Hf2Mn [Fd-3m]
functional: DFT (r2SCAN)
ΔH_f: -0.06 eV atom⁻¹

Ba5Sr2Ca12 [P-1]
functional: DFT (r2SCAN)
ΔH_f: 0.05 eV atom⁻¹

Li2GaRhO4 [P2/m]
functional: SevenNet-0 (machine-learned potential)
ΔH_f: -1.62 eV atom⁻¹

La3FeGaS7 [P63]
functional: DFT (r2SCAN)
ΔH_f: -1.87 eV atom⁻¹

Sr2Co2O5 [Pm]
functional: r2SCAN+U
ΔH_f: -2.08 eV atom⁻¹

Hg3TeS2 [C2]
functional: DFT-PBEsol
ΔH_f: -0.14 eV atom⁻¹

zircon GdVO4
functional: r2SCAN+D3
ΔH_f: -3.26 eV atom⁻¹

Cs2NaGdCl6 [Fm-3m]
functional: r2SCAN+rVV10
ΔH_f: -2.52 eV atom⁻¹
experiment: formation enthalpy = -2380 kJ/mol, or -2.467 eV/atom (ideal cryolite (elpasolite), cubic, single crystal, 298 K, solution calorimetry with thermochemical cycle)

AgCl [P63/mmc]
functional: rev-vdW-DF2
ΔH_f: -0.49 eV atom⁻¹
experiment: AgCl (Fm-3m): formation enthalpy = -127.07 kJ/mol (298.15 K)

Tl3At2Br [Immm]
functional: r2SCAN+rVV10
ΔH_f: -0.68 eV atom⁻¹

Li2SiTe3 [Imm2]
functional: PET-OMAD-S+D3(BJ) (machine-learned potential)
ΔH_f: -0.44 eV atom⁻¹

MoSi2N4 [P63/mmc]
functional: DFT (r2SCAN)
ΔH_f: -1.10 eV atom⁻¹

Zr4Cu2In5 [P2/m]
functional: DFT (r2SCAN)
ΔH_f: -0.34 eV atom⁻¹

TaW [P4/nmm]
functional: DFT (r2SCAN)
ΔH_f: -0.08 eV atom⁻¹

Ti2Pd4Ni2B [I4/mmm]
functional: DFT (r2SCAN)
ΔH_f: -0.36 eV atom⁻¹

ScY2LuO6 [P3m1]
functional: DFT (r2SCAN)
ΔH_f: -3.78 eV atom⁻¹

WSn2Se6 [P-6m2]
functional: rev-vdW-DF2
ΔH_f: -0.14 eV atom⁻¹

PbBi7O8Cl8 [P4mm]
functional: HSE06+D3
ΔH_f: -1.28 eV atom⁻¹

CuFeO2 [Amm2]
functional: r2SCAN+U
ΔH_f: -1.02 eV atom⁻¹
experiment: CuFeO2 (R-3m): formation enthalpy = -127.3 kcal/mol (single crystal, 298 K)

MnP-type NiSi [Pnma]
functional: optB88-vdW
ΔH_f: -0.43 eV atom⁻¹
experiment: formation enthalpy = -20.6 kcal/mol (298 K)

MnGeSe4 [P2/m]
functional: r2SCAN+rVV10
ΔH_f: -0.43 eV atom⁻¹

CrCo2 [Cmcm]
functional: DFT (r2SCAN)
ΔH_f: 0.21 eV atom⁻¹

NaP [P212121]
functional: DFT (r2SCAN)
ΔH_f: -0.51 eV atom⁻¹

Sr2BiTaO6 [C2/m]
functional: DFT-PBEsol
ΔH_f: -2.64 eV atom⁻¹